Simulation summary

SrCaO2 (strontium calcium oxide) in #166 by r2SCAN meta-GGA => first moment of the normalized strontium partial phonon density of states 154 cm-1, first moment of the normalized calcium partial phonon density of states 221 cm-1, first moment of the normalized oxygen partial phonon density of states 322 cm-1
CsHoCdTe3 (cesium holmium cadmium telluride) in #63 by r²SCAN+rVV10 => average volume per atom 36.6 Å³ per atom [experiment: volume 36.72 Å³/atom (293 K, diffraction)]
AlIn3PAs3 in #8 by DFT (PBEsol) => E_f -0.09 eV atom⁻¹
C13H10IN3O7 in #2 by r²SCAN+rVV10 => per-atom electron population of the occupied N(2p) states 2.5, centre of gravity of the occupied N 2p states with respect to the top of the valence band -8.01 eV, per-atom electron population of the occupied I(5p) states 4.9, centre of gravity of the occupied I 5p states with respect to the top of the valence band -1.16 eV
CaLaPt2 in Amm2 by PBEsol+SOC => superconducting transition temperature for μ* = 0.10 0.00 K, superconducting transition temperature for μ* = 0.16 0.00 K
amorphous In60W18Al11Hf11 oxide by r²SCAN+rVV10 (remark: a learned potential made the glass) => dens. 6.812 g/cc, E 93.384 GPa, mean coordination of the cations 5.474, mean nearest-neighbour bond distance 2.064 Å, energy of formation -2.256 eV atom⁻¹
BaCu3NbO5 (barium copper niobium oxide) in #12 by r2SCAN meta-GGA => magnetic moment 0.00 μ_B/atom
bunsenite (NiO) by LDA (VWN) (remark: doubtful) => magnetic moment 0.17 μ_B/atom
intermetallic TiMo2Ru in #216, external pressure of 9 GPa by HSE06 hybrid DFT => average volume per atom 14.4 Å³ per atom
CaAl12O19 (calcium aluminum oxide) in #186 by r2SCAN meta-GGA (remark: signs depend on the cell's orientation) => d31 (SHG) 0.10 pm/V, d33 (SHG) -0.06 pm/V
Ba2Pt6InSi (barium platinum indium silicide) in #12 by r2SCAN meta-GGA => K0 99 GPa
Tl2MnBrCl3 in #71 by HSE06 hybrid DFT => largest magnitude of the magnetisation integrated over one Mn-centred atomic sphere 4.42 Bohr magnetons
Ag2ZnO4 (silver zinc oxide) in #88, conduction electrons by r²SCAN+SOC (remark: The undoped crystal's own electrons and holes change the coefficient by 10 μV/K or more up to 10¹⁹ per cm³ at 900 K, and the second set's often at heavier doping and lower temperature too. Those values hang on the gap, and on giving electrons and holes the same relaxation time. r2SCAN usually makes a gap too narrow. HSE06 gives these bands a gap of 2.18 eV) => thermoelectric power (TEP) at 300 K with doping of 1e+18 per cubic centimetre -720 μV/K, thermoelectric power (TEP) at 300 K with doping of 1e+19 per cubic centimetre -522 μV/K, thermoelectric power (TEP) at 300 K with doping of 1e+20 per cubic centimetre -325 μV/K, thermoelectric power (TEP) at 300 K with doping of 1e+21 per cubic centimetre -142 μV/K
YPt7P2 (yttrium platinum phosphide) in #139 by r2SCAN meta-GGA => electronic density of states at the Fermi level N(EF) 0.35 per eV per atom
Pnma LaLuO3(111) on P63mc AlN(10-10) by r²SCAN+rVV10 with HSE06 band edges => valence band offset Ev(LaLuO3) − Ev(AlN) -0.341 eV, conduction band offset Ec(LaLuO3) − Ec(AlN) 0.570 eV
intermetallic Ti2NbZn3 in #123 by r2SCAN meta-GGA => nearest-neighbour Ti–Zn distance 2.77 Å, nearest-neighbour Nb–Zn distance 2.82 Å